Zirconium
Ionization energy: 640 kJ/mol

Actinium
Ionization energy: 519 kJ/mol

Aluminum
Ionization energy: 578 kJ/mol

Mercury
Ionization energy: 1007 kJ/mol

Lanthanum
Ionization energy: 538 kJ/mol

Boron
Ionization energy: 801 kJ/mol

Neptunium
Ionization energy: 605 kJ/mol

Erbium
Ionization energy: 589 kJ/mol

Technetium
Ionization energy: 687 kJ/mol

Neon
Ionization energy: 2081 kJ/mol